When Sn5O6 in P21, No. 4 is calculated with r2SCAN, the volume is 18.6 Å^3/atom.

We ran r2SCAN on Cu2AgAu6 in C2/m, No. 12 and found that its volume is 16.3 Å^3/atom.

When ordered Ge0.5Si2.5C in Amm2, No. 38 (at 1.5 GPa) is calculated with GFN1-xTB (tight binding), the volume is 16.3 Å^3/atom.

When Sc2Al3AgSe8 in Imm2, No. 44 is calculated with LDA, the volume is 22.2 Å^3/atom.

When double perovskite Ca2AlTaO6 is calculated with r2SCAN0, the volume is 10.9 Å^3/atom.

When CsSnH in P21/m is calculated with r2SCAN+rVV10, the volume is 33.0 Å^3/atom.

When InNb3O9 in P21, No. 4 is calculated with r2SCAN, the volume is 12.1 Å^3/atom.

We ran r2SCAN on Nb2CoPd5 in P-4m2, No. 115 and found that its volume is 14.9 Å^3/atom.

When Pd3Al7 in Im-3m, No. 229 is calculated with r2SCAN, the volume is 16.6 Å^3/atom.

We ran CHGNet 0.3.0 (machine-learned potential) on Ni5Cu3In4 in P3m1, No. 156 (at 8 GPa) and found that its volume is 13.6 Å^3/atom.

We ran r2SCAN+rVV10 on C3H9Cl3GaSb in Pnma and found that its volume is 14.0 Å^3/atom. In the lab, C3H9Cl3GaSb (Pnma) shows a volume of 14.47 Å³/atom (173 K, diffraction).

When K4OsO4 in C2/m, No. 12 is calculated with r2SCAN, the volume is 19.0 Å^3/atom.

We ran r2SCAN on LaRhPdGa2 in P4/nmm, No. 129 and found that its volume is 19.2 Å^3/atom.

We ran r2SCAN on In5C3P in P63mc, No. 186 and found that its volume is 18.7 Å^3/atom.

We ran r2SCAN+rVV10 on C4H32N2O20P4Zn in P-1, No. 2 and found that its volume is 8.5 Å^3/atom. As measured, it has a volume of 8.72 Å³/atom (173 K, diffraction).

When Sc2Ga3AlN6 in Cmmm, No. 65 is calculated with PBEsol, the volume is 9.9 Å^3/atom.